Calculated properties

Calculations on a (10-14) slab of calcite-type ferric borate (terminated by O over FeBO, from the bulk band edges) with HSE06 yield an E<sub>vac</sub> − E<sub>CBM</sub> of 4.91 eV. Calculations on electrons in YbCsBr<sub>3</sub> (Pm-3m) with r2SCAN + spin-orbit coupling (remark: The undoped crystal's own electrons and holes change the coefficient by 10 μV/K or more up to 10¹⁹ per cm³ at 600 K and up to 10¹⁹ at 900 K, and the second set's often at heavier doping and lower temperature too. Those values hang on the gap, and on giving electrons and holes the same relaxation time. r2SCAN usually makes a gap too narrow. HSE06 gives these bands a gap of 2.36 eV) yield a (S²σ/τ)_max at T = 300 K subject to abs(S) ≥ 100 μV/K of 2.3 ×10¹⁰ W/(m K² s) and a (S²σ/τ)_max at T = 600 K subject to abs(S) ≥ 100 μV/K of 29 ×10¹⁰ W/(m K² s). With r2SCAN shifted to the HSE06 gap, we obtain for GaSr<sub>3</sub>HO<sub>4</sub> (I4/mcm) a n(0) of 1.86, an electronic dielectric constant of 3.44, a n(589 nm) of 1.89, a birefringence in the long-wavelength limit of 0.012, a double refraction for 589 nm light of 0.013 and an Abbe number (ν<sub>d</sub>) of 40. With r2SCAN+rVV10, we obtain for IrRh<sub>2</sub>La<sub>6</sub>Te<sub>3</sub> (C2/m) a real part of the dielectric function at 633 nm of 13 and an optical dielectric constant (imaginary part, 633 nm) of 7.1. Calculations on Ga<sub>3</sub>Mg<sub>5</sub>Sr<sub>2</sub> (Cmc2<sub>1</sub>) with r2SCAN yield a ρλ along the worst axis of 96.3 ×10⁻¹⁶ Ω m². With r2SCAN, we obtain for Ni<sub>5</sub>MnS (P4/mmm) an enthalpy of formation of -0.22 eV atom⁻¹. With r2SCAN+U+rVV10, we obtain for orthorhombic VO(SO<sub>4</sub>)·5H<sub>2</sub>O an average volume per atom of 9.0 Å3/atom. As measured, VO(SO4)·5H2O (Pmn21) has a volume of 9.50 Å³/atom (diffraction). With HSE06, we obtain for sulfur replacing fluorine (SF) in AlSr<sub>2</sub>BaO<sub>4</sub>F (I4/mcm) a charge-state transition level (0/-) referenced to the VBM of 0.82 eV and a charge-state transition level (0/-) under the CBM of 5.30 eV. Calculations on AuVNb<sub>2</sub>N (P4/mmm) with r2SCAN yield a principal component of the electric field gradient at the niobium site of -13.5 ×10²¹ V/m², a niobium electric field gradient (EFG) asymmetry parameter of 0.61, a Nb NQCC (absolute value) of 104 MHz, a highest nuclear quadrupole resonance frequency of niobium of 16.8 MHz, a principal component of the electric field gradient at the vanadium site of -6.07 ×10²¹ V/m² and a vanadium electric field gradient (EFG) asymmetry parameter of 0.00. With SCAN, we obtain for wolframite-type indium orthotantalate an average volume per atom of 12.0 Å3/atom. In the lab, it shows a volume of 11.98 Å³/atom (diffraction). With r2SCAN, we obtain for Nb<sub>3</sub>O<sub>7</sub>Cl (Pnma) an average volume per atom of 14.9 Å3/atom. Measurements on it find a volume of 14.79 Å³/atom (293 K, diffraction). With r2SCAN+rVV10, we obtain for U<sub>2</sub>LaRb<sub>3</sub>Te<sub>6</sub> (C2/m) an electron effective mass along the b axis of 0.47 m0, a m<sub>e</sub>* at 2° from a of 0.51 m0 and an electron effective mass m<sub>e</sub>* at 2° from the (001) normal of 0.70 m0.